Simulation summary

When FeOCl (ferric oxychloride) (space group Pmmn, No. 59) is calculated with r²SCAN+rVV10, the bulk modulus is 44 GPa. Experiment gives it a bulk modulus of 45 GPa (FeOCl type, 6 K, XRD equation of state). When CuV2Se2S2 (space group F-43m, No. 216) is calculated with r²SCAN, the DOS(EF) is 0.21 per eV per atom. When the (1-20) surface of Ce11O20 (space group P-1) is calculated with r²SCAN, the surface energy is 0.80 J/m^2. When Se incorporated on the P sublattice (Se_P) in AlSiP3 (space group Pnma, No. 62) (Wyckoff position 4c at (0.11, 0.25, 0.09)) is calculated with DD-RSH-CAM, the (+1/0) CTL above the VBM is 0.77 eV and the (+1/0) CTL below the CBM is 0.01 eV. We ran r²SCAN on magnesium cadmium oxide (Mg3Cd5O8) (space group R-3m, No. 166) and found that its bulk modulus is 152 GPa. We ran HSE06 on hafnium gallium nitride (Hf2GaN) (space group P6_3/mmc, No. 194) and found that its lowest zone-center optical phonon frequency (negative if imaginary) is 59.55 1/cm. When intermetallic Ca2GaSn (space group Amm2, No. 38) is calculated with r²SCAN, the elastic stiffness constant C44 is 20.7 GPa, the elastic stiffness constant C55 is 34.7 GPa and the elastic stiffness constant C66 is 38.3 GPa. We ran r²SCAN on yttrium scandium indium nitride (YSc2InN) (space group P4/mmm, No. 123) and found that its cell volume per atom is 19.3 Å^3/atom. When WSSe/MoSeS bilayer is calculated with r²SCAN+rVV10 with HSE06 band edges, the band offset CBM(WSSe) − CBM(MoSeS) is 1.005 eV. We ran r²SCAN+rVV10 on Rb3NI (space group P-1) and found that its magnetic moment is 0.13 μB per atom. When AgAlSe2 (silver aluminum diselenide) (space group P-4m2, No. 115) is calculated with r²SCAN+rVV10 shifted to the HSE06 gap, the calculated onset energy in excess of the band gap Eg is 0.05 eV, the energy at which direct absorption first reaches 10 per micrometre is 3.74 eV, the absorption coefficient at 589 nm from direct transitions is 2.2 per μm and the ideal solar cell efficiency for a 0.5 μm thick absorber with direct absorption only is 23.0 %. When manganese molybdenum oxide (Mn2MoO6) (space group P2/c, No. 13) is calculated with r²SCAN+U, the ΔHf is -1.97 eV/atom. When a vacant O site (Vac_O) in cadmium zinc oxide (Cd3ZnO4) (space group Pmn2_1, No. 31) (crystallographic site 4b, atomic coordinates (0.23, 0.68, 0.6)) is calculated with HSE06 (remark: further charges may be stable), the (+2/0) CTL above the VBM is 1.19 eV and the (+2/0) CTL below the CBM is 0.11 eV. When CaLaF5 (space group C2/c) is calculated with r²SCAN, the density of states effective mass for electrons is 41 mₑ, the conduction-band effective DOS at 300 K is 6.7e+21 cm⁻³, the gap to the next-higher conduction band is 0.00 eV, the mh is 4.0 mₑ, the hole DOS effective mass is 8.5 mₑ and the Nv at 300 K is 6.2e+20 cm⁻³. When a vacant S site (Vac_S) in cadmium beryllium sulfide (CdBeS2) (space group Pna2_1, No. 33) (4a (0.11, 0.15, 0.59)) is calculated with HSE06, the (+2/0) CTL above the VBM is 1.65 eV and the (+2/0) CTL below the CBM is 1.95 eV. We ran PBEsol on intermetallic TiWPt2Al4 (space group Pmm2, No. 25) (ε_biax = -3% in the (001) plane, all other strains zero) and found that its DOS within ~0.2 eV of EF is 0.495 states/eV per atom, its strain energy is 36.44 meV/atom and its mean in-plane normal stress in the tension-positive convention is -13.89 GPa. We ran PBEsol on In2AlP2As (space group P3m1, No. 156) and found that its cell volume per atom is 24.5 Å^3/atom. When ZnWO4 (space group C2/c) is calculated with r²SCAN+rVV10, the mean phonon frequency ⟨ω⟩ for Zn atoms is 175 1/cm, the mean phonon frequency ⟨ω⟩ for W atoms is 196 1/cm and the mean phonon frequency ⟨ω⟩ for O atoms is 484 1/cm. When strontium magnesium antimonide (Sr2MgSb2) (space group Cmc2_1, No. 36) is calculated with r²SCAN+rVV10, the Mg–Sb nearest-neighbor distance is 2.83 angstrom and the Sr–Sb nearest-neighbor distance is 3.26 angstrom. We ran HSE06 on a (001)-oriented surface of scheelite-type lithium scandium tetrafluoride (2 F termination above LiSc, from the bulk band edges) and found that its surface electron affinity (EA) is 2.35 eV. We ran r²SCAN + spin-orbit coupling on holes in BaB4O7 (space group Pnma) and found that its Seebeck coefficient at 300 K and a carrier concentration of 1e+18 cm⁻³ is 742 μV K⁻¹, its Seebeck coefficient at 300 K and a carrier concentration of 1e+19 cm⁻³ is 544 μV K⁻¹, its Seebeck coefficient at 300 K and a carrier concentration of 1e+20 cm⁻³ is 345 μV K⁻¹ and its Seebeck coefficient at 300 K and a carrier concentration of 1e+21 cm⁻³ is 143 μV K⁻¹. We ran r²SCAN+rVV10 on lithium samarium holmium telluride (Li2SmHoTe4) (space group P2/m, No. 10) (remark: 4f levels left out) and found that its energy above the convex hull is 2 meV/atom, its mass density is 6.08 g/cc and its heat of formation with spin-orbit effects included is -1.509 eV/atom. We ran r²SCAN on an interstitial H atom paired with Sb incorporated on the Si sublattice (H_i–Sb_Si) in zinc-blende SiGe (long-range-ordered alloy) (remark: Sb_Si–H_i(0) can rearrange into a lower defect; Sb_Si–H_i can rearrange into a lower defect) and found that its binding energy Eb (Sb_Si⁺¹ + H_i⁻¹ ⇌ (Sb_Si–H_i)⁰, positive means attraction) is 0.39 eV. When La4Cu6MnS10 (space group P-1) is calculated with BEEF-vdW, the ΔHf is -1.23 eV/atom.